Crystal; Space group; System; Theory; Remark; Result; experiment
Sn2B2O5; P1; hole transport; r2SCAN + SOC; The holes are so heavy that they may hop rather than move in bands, which the calculation assumes; "thermoelectric power at 300 K and a carrier density of 1e+18 cm⁻³ 723 μV/K; thermoelectric power at 300 K and a carrier density of 1e+19 cm⁻³ 525 μV/K; thermoelectric power at 300 K and a carrier density of 1e+20 cm⁻³ 326 μV/K; thermoelectric power at 300 K and a carrier density of 1e+21 cm⁻³ 124 μV/K"; -
Ca2Mg3Zn4; C2/m; -; DFT-r2SCAN; -; "per-atom electron population of the occupied Zn(3d) states 10; DOS-weighted average of E − EF over occupied Zn 3d states -7.51 eV"; -
β-Ga2O3; C2/m; Ca on Ga's site next to Cl on O's site; DFT-HSE06; -; "μ_spin(q = +2) 2 μB; μ_spin(q = +1) 1 μB; μ_spin(q = 0) 0 μB"; -
ordered Ta0.25Nb0.75Mo; Pmmm; +1.6% axial strain in the [010] direction; DFT-r2SCAN; without LO-TO splitting; highest-frequency Γ mode without LO–TO splitting 253 1/cm; -
LaCrC2 (lanthanum chromium carbide); Amm2; -; BLYP; doubtful: it includes the strain energy of another functional's geometry; enthalpy of formation -0.21 eV/atom; -
anhydrite III (CaSO4); P6222; -; DFT-r2SCAN; -; V/N 14.8 Å3/atom; volume 14.73 Å³/atom (diffraction)
IrGe2 (iridium germanide); Pnnm; -; DFT-r2SCAN; -; "rigidity modulus 77.5 GPa; E 199 GPa; Poisson's ratio 0.28; density ρ 10.9 g/cm^3; K 149 GPa; universal anisotropy index A^U 0.73"; -
Li6SeO6; R-3; -; DFT-r2SCAN; -; electron effective mass m* 0.70 m0; -
LiCeClF4; C2/m; -; DFT-r2SCAN; -; energy separation between the two highest valence bands 0.29 eV; -
Pt2FeAl; Pmmm; -; DFT-r2SCAN; -; "avg. Bader vol. (Pt) 20.6 Å3; avg. Bader vol. (Fe) 10.2 Å3; avg. Bader vol. (Al) 5.2 Å3"; -
Tl2HgPdF6 (thallium mercury palladium fluoride); Fm-3m; -; DFT-HSE06; -; computed band gap 2.18 eV; -
YAlTe3 (yttrium aluminum telluride); Ama2; -; DFT-r2SCAN; -; r2SCAN-calculated gap in the absence of spin-orbit effects 1.32 eV; -